Computed values

evGW0@PBEsol run on zinc-blende BP in F-43m, under biaxial strain of -1.2% in the (111) plane finished: theoretical minimum vertical band gap = 4.266 eV [observed: BP (F-43m): smallest direct gap = 4.25 eV (film, photo- and electroreflectance)]
DFT-r2SCAN run on Sc3CuGa3Ge2 in P-62m finished: average Sc Bader charge = 1.50 e, average Cu Bader charge = -0.74 e, average Ga Bader charge = -0.27 e, average Ge Bader charge = -1.48 e